| Crystal | Symmetry | System | Theory | Remark | Result | experimental value |
|---|---|---|---|---|---|---|
| Zr₁₀Si₃Sb₃ | P-62m, no. 189 | - | r2SCAN meta-GGA | - | interband ε2 (3 eV) 12; interband ε2 (5 eV) 11 | - |
| ScHf₂Al₂ | P4/mbm, no. 127 | - | r2SCAN meta-GGA | - | net magnetic moment 0.09 μB per atom | - |
| Gd₅Si₃ on a Si(111) substrate, with Al segregation | - | - | r2SCAN meta-GGA | - | interface energy -0.11 J/m² | - |
| zincblende Si₀.₅Ge₀.₅ | - | (v_Ge + Fᵢ) complex, ordered alloy | HSE06 hybrid DFT | v_Ge–F_i(+1) can rearrange into a lower defect; v_Ge–F_i(0) can rearrange into a lower defect; v_Ge–F_i can rearrange into a lower defect | metastable transition level above valence band (+1/0) 0.15 eV; metastable transition level below conduction band (+1/0) 0.94 eV | - |
| AlSnSbO₆ | P-31c, no. 163 | Sn_Sb | r²SCAN with HSE06 band edges | further charges may be stable | unpaired electrons (charge 0) 1; unpaired electrons (charge -1) 0.00 | - |
| PrCo₂B₂ | I4/mmm, no. 139 | - | r2SCAN meta-GGA | - | electron phonon coupling lambda 0.31; three lowest branches share of lambda 41 %; superconducting temperature without 4f moments 0.00 K; superconducting temperature anisotropic without 4f moments 0.00 K; Sommerfeld coefficient with phonon enhancement 5.8 mJ/(K² mol of formula units); states of both spins at Fermi level 0.38 per eV per atom | - |
| NbO₂ | P2₁/c, no. 14 | (010) surface, outermost layer O, subsurface O and Nb | r2SCAN meta-GGA | - | tensile surface stress averaged over directions 0.2 N/m | - |
| Ta₂CoP | P2₁/m, no. 11 | - | r2SCAN meta-GGA | - | states at Fermi level with spin-orbit coupling 0.48 per eV per atom; cohesive energy with spin-orbit coupling 6.43 eV/atom | - |
| C₂₃H₁₁F₅O₂S₂ | P-1, no. 2 | P = 1.5 GPa | rVV10 | - | volume 9.7 Å³ per atom | C23H11F5O2S2 (P-1) at ambient pressure: volume = 11.21 Å³/atom (293 K, diffraction) |
| ordered Hg₀.₄Cd₀.₄Zn₀.₂Se | I-4m2, no. 119 | (1110) surface, outermost layer Hg₂Cd₂ZnSe₅, subsurface Hg₂Cd₂ZnSe₅ | r²SCAN+rVV10 | - | surface energy 0.41 J/m² | - |
| SrAu₄Al₈Si | I4/mmm, no. 139 | - | r2SCAN meta-GGA | - | colour CIELAB (L*) 66; colour CIELAB (a*) 5; colour CIELAB (b*) -8; colour CIELAB (C*) 9 | - |
| Sn2GeSi | R3m | - | HSE06 hybrid DFT | - | calculated band gap 0.50 eV | - |
| BaPm2F8 | C2/m | - | r2SCAN meta-GGA | - | formation energy -4.39 eV per atom | - |
| Na₂PtTeO₆ | P-31c, no. 163 | T/K = 300 | r2SCAN meta-GGA | - | lattice thermal conductivity 8.8 W/(m K); isotopically pure lattice thermal conductivity 8.8 W/(m K); lattice thermal conductivity in 100 nm grains 6.1 W/(m K); lattice thermal diffusivity 3.5 mm²/s; isochoric heat capacity 2.50 MJ/(m³ K); heat capacity weighted anharmonic linewidth percent of frequency 1.2 | - |
| YAlN₂ | P3m1, no. 156 | - | rSCAN | - | hole mass (harmonic mean over directions) 1.908 m_e | - |
| Ni₂CoCuIn₂ | P3m1, no. 156 | biaxial ε_∥ = +3%, (0001) plane | DFT (PBEsol) | - | net magnetic moment 0.14 μB per atom | - |
| V₂O₅ | C2/m, no. 12 | - | r²SCAN + SOC | - | undoped conductivity over relaxation time (900 K) 9.7e-05 ×10¹⁸ per Ω m s | - |
| hexagonal Mn₃Ga | - | - | r2SCAN meta-GGA | - | volume 14.5 Å³ per atom | - |
| orthorhombic ThS₂(011)/rhombohedral ZnCO₃(10-14) interface | - | - | r²SCAN+rVV10 with HSE06 band edges | - | valence offset (film less substrate) 2.21 eV; conduction offset (film less substrate) -1.98 eV | - |
| Ti₃Mn₂Cu | P4/mmm, no. 123 | - | r2SCAN meta-GGA | - | width of hyperbolic range 0.00 eV; mean interband ε2 from 800 to 2500 nm 30 | - |
| CaMn₅Br₁₂ | C2/m, no. 12 | - | r²SCAN+U+rVV10 | - | formation energy -1.43 eV per atom | - |
| CrVO₃ | R-3, no. 148 | - | r²SCAN+U | - | mean phonon frequency (Cr) 313 cm-1; mean phonon frequency (V) 297 cm-1; mean phonon frequency (O) 471 cm-1 | - |
| Ba2SrSb2 | P-3m1 | - | r2SCAN meta-GGA | - | elastic constant C13 18.19 GPa; elastic constant C33 40.55 GPa; elastic constant C44 16.24 GPa; Poisson's ratio (Hill average) 0.315; longitudinal speed of sound in a polycrystal 3.084 km/s; transverse speed of sound in a polycrystal 1.603 km/s | - |
| Ni₂PdCu₃ | R-3m, no. 166 | - | r2SCAN meta-GGA | - | plasma frequency 5.22 eV; rms Fermi velocity 4.30 ×10⁵ m/s; resistivity times mean free path 9.50 ×10⁻¹⁶ Ω m²; lowest plasma frequency 4.78 eV; highest plasma frequency 5.43 eV; resistivity times mean free path along best axis 9.05 ×10⁻¹⁶ Ω m² | - |
| HgNb₂O₆ | C2/m, no. 12 | (201) surface | r2SCAN meta-GGA | - | surface energy 0.47 J/m² | - |
| Immm V3B4(112) on P63/mmc Ru(10-10) | - | - | r²SCAN+rVV10 | - | work of separation 4.92 J/m²; shortest distance across 1.97 Å; contact potential -0.124 eV | - |
| AgCu₂GaS₄ | Pmn2₁, no. 31 | uniaxial [001] strain of -1% | PBEsol+DMFT | - | largest lasting moment of a d shell in the paramagnet 0.031 μB; largest instantaneous moment of a d shell 0.464 μB; mass enhancement of the quasiparticles 1.015 | - |
| hexagonal LiPd(0001)/trigonal GaPO₄(10-10) interface, fit 3 | - | - | r²SCAN+rVV10 | this method failed a lab check: work of separation | work of separation 1.88 J/m² | - |
| Y₃Au₃Sb₄ | I-43d, no. 220 | (110) surface, outermost layer half a plane of Sb, subsurface YAu, from the bulk band edges | HSE06 hybrid DFT | - | surface electron affinity 4.10 eV | - |
| hexagonal Ru(0001)/trirutile MgSb₂O₆(101) interface | - | - | r²SCAN+rVV10 | - | shortest distance across 2.06 Å; interface dipole -0.175 eV | - |
| TaVO4 | P2/c | at 300 K | r²SCAN+U | - | lattice thermal conductivity (a) 12 W/(m K); lattice thermal conductivity (b) 9.4 W/(m K); lattice thermal conductivity (c) 15 W/(m K) | - |
| Y₂ScInN | P4/mmm, no. 123 | - | DFT (PBEsol) | - | density of states within about 0.2 eV of the Fermi level 0.436 states/eV per atom; shear modulus (Hill average) 73.62 GPa; Young's modulus (Hill average) 177.2 GPa; elastic constant C11 207.4 GPa; elastic constant C12 35.99 GPa; elastic constant C13 54.54 GPa | - |